DFT results

Compound, Space group, Case, measured, Method, Result
Li4Zn4PN3, P-43m, -, -, PBEsol, linear CTE α_avg (300 K) 18.26 10⁻⁶/K; Grüneisen coefficient at a temperature of 300 K 1.865; isobaric heat capacity Cp at T = 300 K 249.6 J/(mol K); entropy at 298.15 K 256.0 J/(mol K)
NbO, "Pm-3m, no. 221", -, "linear thermal expansion coefficient = 4.8 10⁻⁶/K (295 to 1123 K, quoted in a table), heat capacity = 9.86 cal/(mol K) (298 K), standard entropy = 48.1 J/(mol K) (298 K)", PBEsol, lowest optical phonon frequency at Γ (imaginary shown as negative) 163.0 cm⁻¹; linear CTE α_avg (300 K) 4.958 10⁻⁶/K; Grüneisen coefficient at a temperature of 300 K 1.449; isobaric heat capacity Cp at T = 300 K 40.44 J/(mol K); entropy at 298.15 K 39.62 J/(mol K)
CsCl-type CsI, Pm-3m, -, "linear thermal expansion coefficient = 50 10⁻⁶/K (298 to 323 K), Grüneisen parameter = 1.94 (CsCl type, 286 K, from expansion, bulk modulus and heat capacity, ultrasonic pulse), heat capacity = 52.8 J/(mol K) (298.15 K, evaluated compilation), standard entropy = 123.1 J/(mol K) (298.15 K, evaluated compilation)", PBEsol, linear CTE α_avg (300 K) 50.60 10⁻⁶/K; Grüneisen coefficient at a temperature of 300 K 2.164; isobaric heat capacity Cp at T = 300 K 54.52 J/(mol K); entropy at 298.15 K 123.08 J/(mol K)
Sc3Mg3Pd2Ag, "P-62m, no. 189", -, -, "a learned potential, harmonic, on a structure that the potential relaxed and DFT didn't", "upper-to-lower edge frequency ratio of the lowest phonon band gap (machine-learning potential, 1 if no gap) 1.12; ZPE (MLIP) 29.7 meV per atom; MLIP vibrational entropy S_vib at 298 K 321.3 J/(mol K)"
Zn4TeSe3, "P-43m, no. 215", -, -, PET-OMAD-S (machine-learned potential), linear CTE α_avg (300 K) 7.756 10⁻⁶/K; Grüneisen coefficient at a temperature of 300 K 0.817; isobaric heat capacity Cp at T = 300 K 191.36 J/(mol K); entropy at 298.15 K 301.60 J/(mol K)
AgBiSnSe3, "P3m1, no. 156", element: Ag, -, "PBEsol, harmonic, at constant volume", isochoric heat capacity at T = 298 K from harmonic lattice dynamics (DFT-PBEsol) 147.0 J/(mol K)
RbLaS2, "R-3m, no. 166", -, -, PET-OMAD-S (machine-learned potential), entropy at 298.15 K 161.80 J/(mol K)
Fe2SeS3, "Pm, no. 6", -, -, PBEsol, linear CTE α_avg (300 K) 7.662 10⁻⁶/K; Grüneisen coefficient at a temperature of 300 K 1.476; isobaric heat capacity Cp at T = 300 K 126.30 J/(mol K); entropy at 298.15 K 114.72 J/(mol K)
Ge5C3, "P-43m, no. 215", -, -, PBEsol, linear CTE α_avg (300 K) 5.057 10⁻⁶/K; Grüneisen coefficient at a temperature of 300 K 0.912; isobaric heat capacity Cp at T = 300 K 154.40 J/(mol K); entropy at 298.15 K 156.88 J/(mol K)
KCu4In4, "I4/m, no. 87", element: K, -, "a learned potential, harmonic, on a structure that the potential relaxed and DFT didn't", "upper-to-lower edge frequency ratio of the lowest phonon band gap (machine-learning potential, 1 if no gap) 1; ZPE (MLIP) 21.1 meV per atom; MLIP vibrational entropy S_vib at 298 K 399.6 J/(mol K); average vibrational frequency of K from a machine-learning potential 71 cm⁻¹; MLIP-predicted per-axis RMS thermal displacement of K atoms at 298 K 0.210 Å"
Ca3Cd2, "P4/mbm, no. 127", -, -, "PBEsol, harmonic, at constant volume", isochoric heat capacity at T = 298 K from harmonic lattice dynamics (DFT-PBEsol) 121.5 J/(mol K)
Hf4SiGe3S4, "I-42m, no. 121", -, -, PET-OMAD-S (machine-learned potential), linear CTE α_avg (300 K) 9.058 10⁻⁶/K; Grüneisen coefficient at a temperature of 300 K 1.588; isobaric heat capacity Cp at T = 300 K 277.4 J/(mol K); entropy at 298.15 K 351.0 J/(mol K)
HfZrNi2Sn2, "P-4m2, no. 115", -, -, PBEsol, linear CTE α_avg (300 K) 7.981 10⁻⁶/K; Grüneisen coefficient at a temperature of 300 K 1.563; isobaric heat capacity Cp at T = 300 K 142.44 J/(mol K); entropy at 298.15 K 191.94 J/(mol K)
TaIrRh2, "P4/mmm, no. 123", -, -, PET-OMAD-S (machine-learned potential), lowest optical phonon frequency at Γ (imaginary shown as negative) 126.3 cm⁻¹; linear CTE α_avg (300 K) 7.484 10⁻⁶/K; Grüneisen coefficient at a temperature of 300 K 2.299; isobaric heat capacity Cp at T = 300 K 96.20 J/(mol K); entropy at 298.15 K 131.20 J/(mol K)
Ti4FeRe3, "Im-3m, no. 229", -, -, PBEsol, linear CTE α_avg (300 K) 6.410 10⁻⁶/K; Grüneisen coefficient at a temperature of 300 K 1.670; isobaric heat capacity Cp at T = 300 K 188.00 J/(mol K); entropy at 298.15 K 227.28 J/(mol K)
Na3Li4Cu10, P4/mmm, element: Na, -, "a learned potential, harmonic, at constant volume, on a structure that the potential relaxed and DFT didn't", harmonic heat capacity at 298 K by a learned potential 394 J/(mol K)